Computed values

At the hybrid DFT (HSE06) level, trigonal ordered Cs$_{1.5}$Na$_{1.5}$As (P3m1, trigonal) shows a V/N of 39.8 Å³/atom.
At the DFT (r2SCAN) level, monoclinic Bi$_2$SrBaS$_5$ (Cm, monoclinic) shows a V/N of 29.5 Å³/atom.
According to CHGNet 0.3.0 (machine-learned potential), tetragonal GaInBa$_6$O$_{10}$ (I$\bar{4}$2m, tetragonal) ((001)-plane biaxial strain: +1.5%) has a V/N of 18.9 Å³/atom.
At the r2SCAN+D4 level, H2InIBr4 (P1) shows a V/N of 31.1 Å³/atom.
According to DFT (r2SCAN), monoclinic NpSrBa$_2$O$_6$ (P2$_1$/c, monoclinic) has a V/N of 17.2 Å³/atom.
According to DFT (PBEsol), tetragonal Ni$_2$PdPtSi$_2$ (P4mm, tetragonal) has a V/N of 12.5 Å³/atom.
According to DFT (PBEsol), trigonal Al$_2$Rh$_2$Si (P$\bar{3}$m1, trigonal) has a V/N of 14.7 Å³/atom.
At the r2SCAN+rVV10 level, monoclinic C$_8$H$_{15}$Cl$_3$N$_2$O$_4$ (P2$_1$, monoclinic) shows a V/N of 9.6 Å³/atom.
According to DFT (r2SCAN), orthorhombic Sn$_2$Sc$_5$Sb$_2$ (Cmce, orthorhombic) has a V/N of 23.9 Å³/atom.
At the r2SCANh level, MgZnIn4Ge2N8 (P-4) shows a V/N of 13.3 Å³/atom.
At the vdW-DF level, TiVMo2N2 (Imm2) shows a V/N of 12.0 Å³/atom.
At the DFT (r2SCAN) level, orthorhombic Co$_2$Ru$_2$WNb (Imm2, orthorhombic) shows a V/N of 13.9 Å³/atom.
At the r2SCAN+rVV10 level, monoclinic OsTl$_3$Br$_2$Cl$_6$ (C2/m, monoclinic) shows a V/N of 29.7 Å³/atom.
According to r2SCAN+rVV10, a configurationally random alloy of CdMgSe (Cd content 48.6%) (F$\bar{4}$3m, cubic) has a V/N of 27.1 Å³/atom.
At the BEEF-vdW level, IrRh (Pmmn) shows a V/N of 14.4 Å³/atom.
According to DFT (r2SCAN), cubic PbIn$_3$ (Pm$\bar{3}$m, cubic) has a V/N of 28.0 Å³/atom.
According to DFT (PBEsol), tetragonal CaCu$_2$GeSe$_4$ (I$\bar{4}$2m, tetragonal) has a V/N of 23.5 Å³/atom.
According to DFT (r2SCAN), rhombohedral Co$_3$Th (R$\bar{3}$m, rhombohedral) has a V/N of 15.1 Å³/atom.
At the r2SCAN-L level, tetragonal AuTiZr$_2$ (P4/mmm, tetragonal) ((100)-plane biaxial strain: -0.8%) shows a V/N of 20.0 Å³/atom.
At the hybrid DFT (HSE06) level, Cs(H2S)(SeH) (P21/m) shows a V/N of 26.1 Å³/atom.
According to r2SCAN+rVV10, triclinic C$_6$H$_6$Cl$_2$CuN$_4$ (P$\bar{1}$, triclinic) has a V/N of 11.7 Å³/atom. Experimentally, it has a volume of 12.25 Å³/atom (173 K, diffraction).
According to hybrid DFT (HSE06), Ta2Pd (Fmmm) has a V/N of 16.7 Å³/atom.
At the DFT (PBEsol) level, monoclinic calcium gallate (P2$_1$/m, monoclinic) shows a V/N of 11.3 Å³/atom. As measured, CaGa2O4 (P21/c) has a volume of 13.29 Å³/atom (diffraction).
According to GAM, monoclinic Au$_4$Pd$_3$Hf$_2$ (C2/m, monoclinic) (uniaxially strained by +0.8% along [010]) has a V/N of 17.8 Å³/atom.
At the DFT (r2SCAN) level, monoclinic RhZr$_4$Hf (C2/m, monoclinic) shows a V/N of 21.0 Å³/atom.
According to OFR2, tetragonal Pb$_2$Ru (I4/mcm, tetragonal) (pressurized to 4.5 GPa) has a V/N of 20.6 Å³/atom.
At the DFT (PBEsol) level, hexagonal La$_2$LiC$_3$O$_9$F (P$\bar{6}$m2, hexagonal) shows a V/N of 11.6 Å³/atom.
At the DFT (r2SCAN) level, MgCoPt2 (P4/mmm) shows a V/N of 14.4 Å³/atom.
At the PET-OMat-S (machine-learned potential) level, monoclinic Al$_2$Ga$_2$NAs$_3$ (Cm, monoclinic) shows a V/N of 19.7 Å³/atom.
According to MACE-MPA-0 (machine-learned potential), Ag2Cr2SnS6 (C2/m) (C2/m order with 33% unlike pairs) (remark: doubtful: the cells may differ in a second way, such as a distortion that only some of them made, so their differences needn't come from the stated change) has a V/N of 21.1 Å³/atom.
At the HSEsol level, InAuSn (F-43m) shows a V/N of 23.6 Å³/atom.
According to PET-OMat-S (machine-learned potential), MgBi2O6 (P42/mnm) (+1% biaxial strain in the (001) plane) has a V/N of 13.6 Å³/atom.